Reported measurements

## C16H24Cl4CuN2 (C2, Z = 2, 293 K, diffraction)
Measured results
unit-cell volume: 1060 Å³